When Cd4RbAsP2 in R-3m, #166 is calculated with r2SCAN+rVV10, the ΔH_f is -0.31 eV atom⁻¹. We ran r2SCAN on Au2ZnF12 in C2/c, #15 and found that its average QTAIM charge of Zn is 1.59 e, its average QTAIM charge of Au is 2.21 e and its average QTAIM charge of F is -0.50 e. When NiSr2F8 in C2/m, #12 is calculated with r2SCAN+U, the density of states effective mass for electrons is 26 mₑ, the N_C (300 K) is 3.2e+21 per cm³, the CB1–CB2 separation is 0.30 eV, the hole mass is 4.6 mₑ, the m_dh* is 12 mₑ and the VB effective density of states at room temperature is 1.1e+21 per cm³. When a random substitutional alloy of Al0.625Mo0.375P in F-43m, #216 is calculated with r2SCAN (remark: The cell didn't keep the structure that is given, since its atoms lie 0.36 Å (rms) from their sites, so its values are those of a distorted form), the average Al–P bond length is 2.37 Å and the average Mo–P bond length is 2.43 Å. We ran r2SCAN on Zn8Te7S in P3m1 and found that its effective mass of electrons is 0.15 mₑ. When ZnHgMg4O6 in C2/m, #12 is calculated with PBEsol, the lowest zone-center optical phonon frequency (negative if imaginary) is 22.81 cm⁻¹, the orientationally averaged electronic relative permittivity ε_r,∞ is 4.478 and the direction-averaged n(0) is 2.116. When ordered ZnGa1.75Al0.25 in P-3m1, #164 is calculated with r2SCAN, the aluminum 3p occupation number per atom is 1.9 and the aluminum 3p band centre (filled states only, Fermi level at zero) is -4.89 eV. We ran r2SCAN on Tl2Hg2Ba in P42/mnm, #136 and found that its average volume per atom is 30.5 Å^3/atom. In experiments on Tl2Hg2Ba (P42/mnm), the volume is 29.02 Å³/atom (293 K, diffraction).